Calculated properties

We ran HSE06 on Mg3Al4O9 (Cmm2) and found that its theoretical band gap is 4.59 eV.

We ran M06-SX on HfZn2Sb (I-4m2) and found that its density of electronic states g(E) within roughly 0.2 eV on either side of the Fermi level is 0.236 states/eV per atom and its average v_F is 7.690 10⁵ m/s.

Experimentally, unstrained Ga2S3 (Cc) has a band gap of 3.4 eV. We ran DD-RSH-CAM on monoclinic Ga2S3 (Cc) (+2.4% biaxial strain in the (001) plane) and found that its theoretical direct gap E_g,dir is 3.545 eV.

When YbMgSn (P-62m) is calculated with r2SCAN, the real permittivity ε′ at 633 nm is 16 and the absorptive part ε_2 of the complex permittivity for 633 nm light is 32.

We ran r2SCAN+U+rVV10 shifted to the HSE06 gap on MoCl3 (P-31c) and found that its long-wavelength refractive index is 2.05, its high-frequency dielectric constant is 4.22, its refractive index at 589 nm is 2.13, its long-wavelength birefringence is 0.069, its birefringence (λ = 589 nm) is 0.084 and its Abbe number V_d is 18.

We ran r2SCAN on MnRhPtCu (Pmmm) and found that its orbital-resolved DOS at E_F for Mn 3d (eV⁻¹ per Mn atom) is 0.23, its orbital-resolved DOS at E_F for Rh 4d (eV⁻¹ per Rh atom) is 1.21, its orbital-resolved DOS at E_F for Pt 5d (eV⁻¹ per Pt atom) is 0.55 and its orbital-resolved DOS at E_F for Cu 3d (eV⁻¹ per Cu atom) is 0.37.

We ran HSE06 on Ba6RhP2Cl3 (C2/m) and found that its theoretical band gap is 2.01 eV.

When the copper vacancy (VCu) in Cu2ScInO4 (P-3m1) (in the growth that favours it most) is calculated with r2SCAN with HSE06 band edges, the formation energy with the Fermi level at midgap is 1.02 eV.

We ran r2SCAN with HSE06 band edges on the selenium self-interstitial (Se_i) in Ga5P3Se3 (Pmm2) (in the growth that favours it most) (remark: further charges may be stable) and found that its formation energy with the Fermi level at midgap is 2.08 eV.

We ran vdW-DF-cx on Re2Si3 (I4/mmm) and found that its density is 11.62 g/cm^3, its energy relative to the most stable decomposition products is 60 meV per atom and its N(E_F) is 0.19 per eV per atom.

We ran r2SCAN on CaHF (F-43m) and found that its H 1s orbital occupancy per atom is 1.7, its DOS-weighted average of E − E_VBM over occupied H 1s states is -0.37 eV, its F 2p orbital occupancy per atom is 5.8 and its DOS-weighted average of E − E_VBM over occupied F 2p states is -4.03 eV.

When Cs6AgI5 (P-3m1) is calculated with r2SCAN+rVV10, the density is 4.63 g/cm^3, the energy relative to the most stable decomposition products is 32 meV per atom and the cohesive energy per atom is 2.73 eV per atom.

We ran HSE06 on LiPa3O8 (Pm-3m) and found that its theoretical band gap is 4.13 eV.

When InN (F-43m) is measured, the band gap is 0.61 eV (zincblende, direct). We ran HISS on zinc-blende InN and found that its theoretical band gap is 1.17 eV.

When unstrained Ta (Im-3m) is measured, the volume is 18.06 Å³/atom (diffraction). When body-centered cubic Ta (-1.2% uniaxial strain along [111]) is calculated with AM05+SOC, the V/N is 17.5 Å3/atom.

We ran HSE06 + spin-orbit coupling on Cd0.25Mg0.75S/Cd0.0625Mg0.9375S0.9375Te0.0625 on GaAs(001) and found that its conduction-band edge of the second layer above that of the first layer is 0.268 eV, its valence-band edge of the first layer above that of the second layer is -0.489 eV, its theoretical bandgap of the first layer is 3.705 eV and its theoretical bandgap of the second layer is 3.484 eV.